{"formula": "SrLa4AcGa5HfO18", "sg": "P3, No. 143", "xc": "r²SCAN", "volume per atom [A^3/atom]": 12}
{"formula": "PuCo3", "sg": "R-3m, No. 166", "case": "(0001) in-plane biaxial strain of +0.5%", "xc": "PET-OMat-S (machine-learned potential)", "volume per atom [A^3/atom]": 14}
{"formula": "YVN2", "sg": "R-3m, No. 166", "xc": "PET-OMAD-S (machine-learned potential)", "volume per atom [A^3/atom]": 11}
{"formula": "NbAuAl2", "sg": "P4/mmm, No. 123", "case": "(100) in-plane biaxial strain of +2%", "xc": "optB88-vdW", "volume per atom [A^3/atom]": 17}
{"formula": "CsGaPH", "sg": "P3m1, No. 156", "xc": "HSE06", "volume per atom [A^3/atom]": 23}
{"formula": "B19 TiAu", "sg": "Pmma, No. 51", "case": "(001) in-plane biaxial strain of +0.5%", "xc": "MS-PBEl", "volume per atom [A^3/atom]": 17, "expt.": "unstrained TiAu (Pm-3m): volume = 17.23 Å³/atom (diffraction)"}
{"formula": "Sr2OIBr", "sg": "Ima2, No. 46", "case": "(100) in-plane biaxial strain of +1.5%", "xc": "MACE-MPA-0 (machine-learned potential)", "volume per atom [A^3/atom]": 32}
{"formula": "KPrTe4", "sg": "P4/nbm, No. 125", "xc": "r2SCAN+rVV10", "volume per atom [A^3/atom]": 35, "expt.": "volume = 34.89 Å³/atom (diffraction)"}
{"formula": "Fe8Co2SnSi", "sg": "I4/mmm, No. 139", "xc": "HSE06", "volume per atom [A^3/atom]": 13}
{"formula": "δ-gallium sesquioxide", "case": "P = 4.5 GPa", "xc": "GFN1-xTB (tight binding)", "volume per atom [A^3/atom]": 10, "expt.": "Ga2O3 (C2/m) at ambient pressure: volume = 10.44 Å³/atom (273 K, diffraction)"}
{"formula": "TiWRu3Co2Ni", "sg": "I212121, No. 24", "xc": "BEEF-vdW", "volume per atom [A^3/atom]": 13}
{"formula": "BaSrMgIn", "sg": "F-43m, No. 216", "xc": "r²SCAN", "volume per atom [A^3/atom]": 37}
{"formula": "C13H8Br2O", "sg": "Ccc2, No. 37", "xc": "r2SCAN+rVV10", "volume per atom [A^3/atom]": 12, "expt.": "volume = 12.47 Å³/atom (293 K, diffraction)"}
{"formula": "cubic Laves phase YFe2", "xc": "vdW-DF-cx", "volume per atom [A^3/atom]": 15}
{"formula": "W3OsS4", "sg": "P-1, No. 2", "xc": "PBEsol", "volume per atom [A^3/atom]": 16}
{"formula": "Ti4S5Te3", "sg": "P3m1", "xc": "rVV10", "volume per atom [A^3/atom]": 23}
{"formula": "orthorhombic lithium copper vanadate", "xc": "r²SCAN", "volume per atom [A^3/atom]": 10, "expt.": "volume = 10.29 Å³/atom (diffraction)"}
{"formula": "face-centered cubic gold", "case": "+1.2% [110] uniaxial strain", "xc": "r²SCAN", "volume per atom [A^3/atom]": 18, "expt.": "unstrained Au (Fm-3m): volume = 16.88 Å³/atom (293 K, diffraction)"}
{"formula": "SiAsTe3", "sg": "R-3, No. 148", "xc": "r2SCAN+rVV10", "volume per atom [A^3/atom]": 30}
{"formula": "Pt6ZnSb", "sg": "P4/mmm, No. 123", "case": "(001) in-plane biaxial strain of -2.4%", "xc": "PBEsol", "volume per atom [A^3/atom]": 15}
{"formula": "Hg4S2SeTe", "sg": "P-4m2, No. 115", "xc": "LDA", "volume per atom [A^3/atom]": 28}
{"formula": "natrotantite (Na2Ta4O11)", "xc": "BLYP", "volume per atom [A^3/atom]": 13, "expt.": "volume = 11.92 Å³/atom (293 K, diffraction)"}
{"formula": "Zr2Nb2Ge3", "sg": "C2/m, No. 12", "xc": "r²SCAN", "volume per atom [A^3/atom]": 18}
{"formula": "BaMg4Pd2", "sg": "P42/mnm, No. 136", "xc": "r²SCAN", "volume per atom [A^3/atom]": 23}